Computed values

Formula; Symmetry; System; Functional; Remark; top zone-centre optical mode [cm-1]; experimental value
Fe2Al intermetallic; I41/amd, No. 141; -; PBEsol; without LO-TO splitting; 382; -
OsSbSe; P21/c, No. 14; -; r2SCAN; without LO-TO splitting; 279; -
W2PtPd3 intermetallic; Pmm2, No. 25; -; r2SCAN; without LO-TO splitting; 221; -
TlCu3S2 (thallium copper sulfide); C2/m, No. 12; -; PET-OMat-S (machine-learned potential); without LO-TO splitting; 317; -
MgTe; R-3m; -0.5% biaxial strain in the (0001) plane; HSE06+D3(BJ); without LO-TO splitting; 277; -
VNO2F6; Cmmm, No. 65; at 3 GPa; HSE06+D3(BJ); without LO-TO splitting; 2536; -
rock-salt ZnO; -; -; r2SCAN; without LO-TO splitting; 240; ZnO (P63mc): highest zone-centre phonon 551.7 cm⁻¹ (single crystal, 10 K, inelastic neutron scattering)
ErPO4; I41/amd; -; r²SCAN0; without LO-TO splitting; 1106; highest zone-centre phonon 1060 cm⁻¹ (single crystal, 295 K, polarised Raman scattering)
Gd2Ti2O7 (gadolinium titanium oxide); Cmc21, No. 36; -; r2SCAN; without LO-TO splitting; 877; -
RhIn2; Fm-3m; -; PBEsol; without LO-TO splitting; 168; -
Zn2SnSiAs4; I-42m; -0.8% biaxial strain in the (001) plane; PET-OMAD-S (machine-learned potential); without LO-TO splitting; 402; -
ordered MgSnSe1.5Te0.5; Cm, No. 8; -2% biaxial strain parallel to (100); r2SCAN; without LO-TO splitting; 244; -